Computed values

Li2Mn(SO4)2 in P21/c was studied in HSE, where its calculated energy gap equals 6.37 eV.
Within r²SCAN+rVV10, Ba1 Bi1 Tl1 in F-43m, cubic is found to have a crystallographic density D_x of 7.27 g/cc, a ΔE vs. competing phases of 345 meV per atom and an E_coh per atom of 2.79 eV per atom.
tau1-Fe3Al3Si2 was studied in r²SCAN, where its maximum ρλ over the transport axes equals 128 ×10⁻¹⁶ Ω m².
Bi4 Fe4 O15 Sr1 Ti1 in Cm, monoclinic was studied in r²SCAN+U, where its spacing between the uppermost valence band and the next one of like spin equals 0.12 eV.
Within r²SCAN, with independent particles, Cu1 Ge3 V12 in Pmmm, orthorhombic is found to have an Im(ñ) of the film at 365 nm of 3.25 and a film refractive index at 365 nm of 2.49.
C3 Mo2 Si3 Y4 in C2/c, monoclinic was studied in r²SCAN, where its calculated energy gap equals 0.00 eV.
Fm-3m PbSe(110) on R-3m RbDyS2(10-14) was studied in r²SCAN+rVV10 with HSE06 band edges (remark: 4f levels left out), where its VBO (PbSe − RbDyS2) equals 1.18 eV and its CBO (PbSe − RbDyS2) equals -1.65 eV.
Within GGA-PBEsol, chalcopyrite CuGaTe2 in I-42d is found to have an electron effective mass of 0.04 mₑ.
C17H17NO2S in P-1, triclinic was studied in r²SCAN+rVV10, where its electron occupation of the 2p subshell per nitrogen atom equals 3.4, its DOS-weighted average of E − E_VBM over occupied N 2p states equals -5.61 eV, its electron occupation of the 3p subshell per sulfur atom equals 1.5 and its DOS-weighted average of E − E_VBM over occupied S 3p states equals -7.51 eV.
Within an optimally tuned hybrid, Ba3 P4 S16 Tb2 in Pbcn, orthorhombic (on the r2SCAN structure) (remark: 4f levels left out) is found to have a calculated energy gap of 4.23 eV.
La1 Pt3 in Pm-3m, cubic (on the lattice of LaSn3) was studied in HISS (remark: doubtful), where its average Fermi velocity equals 7.416 10⁵ m/s.
Tb2Ti3Si4 in P41212 was studied in r²SCAN (remark: metallic, and in good metals electrons carry most of the heat), where its bulk/shear modulus ratio equals 1.41, its longitudinal sound velocity v_L equals 6.24 km s⁻¹, its shear sound velocity equals 3.76 km s⁻¹, its mean sound velocity v_m equals 4.16 km s⁻¹, its Θ_D equals 473 K and its theoretical minimum κ_L equals 1.1 W m-1 K-1.
monoclinic boron sulfide in P21/c, monoclinic was studied in vdW-DF2, where its mean atomic volume equals 21.4 Å3/atom. In the lab, it shows a volume of 20.04 Å³/atom (diffraction).
S4 Se2 Sn2 V1 in C2/m, monoclinic was studied in rev-vdW-DF2, where its ΔE_f equals -0.53 eV per atom.
Within r²SCAN+rVV10, La3AuN in Pnma is found to have a ΔE_f of -1.04 eV per atom.
Within r²SCAN+rVV10, C11H9BrN4S in Pc, monoclinic is found to have a density-of-states mass of conduction electrons of 6.6 mₑ, an electron effective density of states (Nc) at 300 K of 4.3e+20 cm⁻³, an energy separation to the next conduction band of 0.00 eV, a m_h of 13 mₑ, a valence band DOS mass of 14 mₑ and a N_v at 300 K of 1.3e+21 cm⁻³.